First-principles data

Compound & Symmetry & Functional & Result & experimental value \\
\hline
interface of CdSe1−xTex (x = 0.625) with InxGa1−xSb (x = 0.5) on a (110) CdSe0.375Te0.625 substrate & - & HSE06+SOC & valence band offset of the first layer with respect to the second layer -0.930 eV; theoretical band gap Eg of the first layer 1.142 eV; theoretical band gap Eg of the second layer 0.118 eV & - \\
tetragonal CdIn2SiTe4 & I-42m, #121 & DFT (r2SCAN) & V/N 32 Å3/atom & - \\
GdFeO3-type BiMnO3 & - & r2SCAN+SOC & magnetic anisotropy energy density 0.49 MJ/m³; magnetic anisotropy energy (MAE) 0.19 meV per magnetic atom; magnetocrystalline anisotropy field μ₀H_A 1.6 T; magnetic hardness parameter √(K/(μ₀M_s²)) 1.02; theoretical (BH)_max 118 kJ/m³; spin-only magnetisation 0.77 T & BiMnO3 (monoclinic distorted perovskite, C2/c): saturation moment per atom 0.784 μB (magnetization) \\
BaMg3Pt2 & C2/m & DFT (r2SCAN) & electric field gradient (EFG) Vzz at barium nuclei -5.59 ×10²¹ V/m²; η of the EFG at Ba 0.47; magnitude of e²qQ/h at the Ba site 31.9 MHz; highest-frequency Ba NQR line 16.5 MHz & - \\